DFT results

r2SCAN+rVV10 gives TlAgTe (Pnma, No. 62) a density of 8.79 g/cm^3, an energy relative to competing phases of -15 meV/atom and an E_coh per atom of 2.92 eV per atom.
DFT-r2SCAN predicts that spinel mercury chromium sulfide has a maximum atomic magnetic moment μ_max of 2.80 μB. In the lab, it shows an ordered moment of 2.7 μB (for Cr, 1.5 K, neutron powder diffraction).
DFT-PBE gives ThAgTl (P6_3mc, No. 186) an average volume per atom of 26.1 A^3/atom.
DFT-r2SCAN gives BaSn4P5 (R-3m, No. 166) a density of 5.47 g/cm^3, an energy relative to competing phases of 131 meV/atom, an E_coh per atom of 3.43 eV per atom and a N(EF) of 0.24 per eV per atom.
rev-vdW-DF2 gives a freestanding sheet of Sn2SSe (Pmc2_1, No. 26) (4-layer-thick film) (remark: doubtful) a cleavage energy of 0.48 J m-2.
DFT-PBEsol gives TlScSe2 (I4/mcm, No. 140) a heat of formation of -1.05 eV per atom.
PBE+D3(BJ) gives a freestanding sheet of 1T-hafnium disulfide (P-3m1, No. 164) (2-layer-thick film) a direction-averaged hole mass mh (harmonic mean) of 0.260 m₀.
Cantera gives phosphoryl fluoride (P-3m1, No. 164) (energy: 40.6) a retention temperature of 124 K, a sublimation temperature at 1 bar of 213 K and an enthalpy of sublimation at 1 bar of 36.6 kJ/mol.
DFT (LDA) predicts that sodium hexafluoroantimonate (Fm-3m, No. 225) (P = 1.5 GPa) has an electron band mass of 0.82 m₀.
PBEsol+DMFT at 600 K with a fixed double counting, paramagnetic gives LuFe2SiC (Cmcm) (double counting: fixed, kelvin: 600) a gap in the paramagnetic DMFT spectral function of 0.0 eV, a mass enhancement m*/m from DFT+DMFT of 1.7, a DMFT electronic specific heat coefficient per formula unit of 23.3 mJ/(mol K²), a largest screened local moment along one axis from paramagnetic DMFT of 0.6 μB and a largest equal-time local moment along one axis in DMFT of 1.81 μB.
WC gives Y2ScInN4 (P4mm, No. 99) a direction-averaged hole mass mh (harmonic mean) of 0.368 m₀.
PW91 predicts that Cd2ZnTe3 (I-4m2, No. 119) (under biaxial strain of -1% in the (001) plane) has a strain-induced change in total energy of 0.894 meV/atom and a mean in-plane stress (negative in compression) of -0.402 GPa.
PET-OMAD-S (machine-learned potential) gives strontium nitride chloride (R-3m, No. 166) a bulk modulus K of 51 GPa.
PET-OMat-S (machine-learned potential) gives wurtzite zinc sulfide (P6_3mc, No. 186) (+2.25% biaxial strain parallel to (0001), zero out-of-plane strain) a lowest Γ-point phonon frequency excluding acoustic modes (imaginary reported as negative) of 73.38 cm^-1.
HSEsol gives Sb2Se2S (Pnma) an average volume per atom of 26.7 A^3/atom.
SevenNet-0 (machine-learned potential) gives CoNiAl (F-43m, No. 216) (remark: without LO-TO splitting) a highest phonon wavenumber at q = 0 (without LO–TO splitting) of 311 cm^-1.
DFT-PBEsol gives KIn2F7 (Cmmm) a calculated smallest valence-to-conduction band separation at the same k-point of 3.57 eV.
DD-RSH-CAM with spin-orbit coupling predicts that CaZnPF (P4/nmm, No. 129) has a calculated Eg^dir − Eg (DD-RSH-CAM) of 0.00 eV.
r2SCAN with independent particles and HSE06's gap predicts that Sn2BrF3 (P213) has a high-frequency dielectric constant ε∞ in the independent-particle approximation of 3.97, a reciprocal dispersive power of 15.5, a difference in optical absorption threshold between polarizations of 0.00 eV, a photovoltaic efficiency limit for an absorber thickness of 500 nm of 0.0 % and an abs. coeff. (589 nm) of 0.00 per μm.
DFT-PBE predicts that Gd2CuS4 (C2/m, No. 12) has a density of 5.44 g/cm^3 and an E_coh per atom of 4.76 eV per atom.
PET-MAD-S 1.6 (machine-learned potential) gives HfTaNb2N4 (P-6m2, No. 187) an elastic stiffness coefficient c44 of 175.7 GPa, a Poisson's ratio (Hill) of 0.203, a longitudinal wave velocity of the polycrystalline aggregate of 6.551 km/s, a polycrystalline transverse sound velocity of 4.001 km/s and a Debye temperature ΘD from the average sound velocity of 594.4 K.
DFT-r2SCAN predicts that Zr2Co2Pb (Cmmm, No. 65) has a density of 9.22 g/cm^3, an energy relative to competing phases of 36 meV/atom, an E_coh per atom of 4.99 eV per atom and a N(EF) of 0.65 per eV per atom.
revPBE predicts that zincblende zinc oxide (uniaxial [111] strain of -1.5%) has a strain-induced change in total energy of 1.487 meV/atom and a uniaxial stress (+ tensile, − compressive) of -2.349 GPa.
DFT-r2SCAN gives the (110) surface of Fe2Ni (Cmme) (4.6 Å film) a net magnetization of 2.19 μB per atom.
DFT-HSE06 gives zinc telluride (under biaxial strain of -0.5% in the (110) plane) a calculated minimum direct band gap of 2.284 eV. In the lab, unstrained ZnTe (F-43m) shows a band gap of 2.26 eV (298 K).
DFT-r2SCAN predicts that YScNiAl2 (C2/m, No. 12) has an average volume per atom of 19.6 A^3/atom.
DFT-r2SCAN predicts that antimony pentachloride (P6_3/mmc, No. 194) has a high-frequency dielectric constant ε∞ of 2.86.
PBE force theorem, mean field gives Cr2SbAsO6 (R3, No. 146) (transition: Curie) a Curie point from molecular-field theory with force-theorem exchange constants of 575 K.
WC predicts that cubic perovskite CsHgF3 (Pm-3m) (at 5 GPa) has a calculated Eg of 0.98 eV.
SevenNet-0 (machine-learned potential) predicts that Hf2TiC3 (P-3m1) has a lowest Γ-point phonon frequency excluding acoustic modes (imaginary reported as negative) of 104.3 cm^-1.
DFT-PBEsol predicts that NbMoRuC (P-6m2, No. 187) has a heat of formation of -0.20 eV per atom.
DFT-r2SCAN gives orthorhombic dinickel germanide a density of 9.10 g/cm^3, an energy relative to competing phases of 3 meV/atom, an E_coh per atom of 4.65 eV per atom and a N(EF) of 0.51 per eV per atom.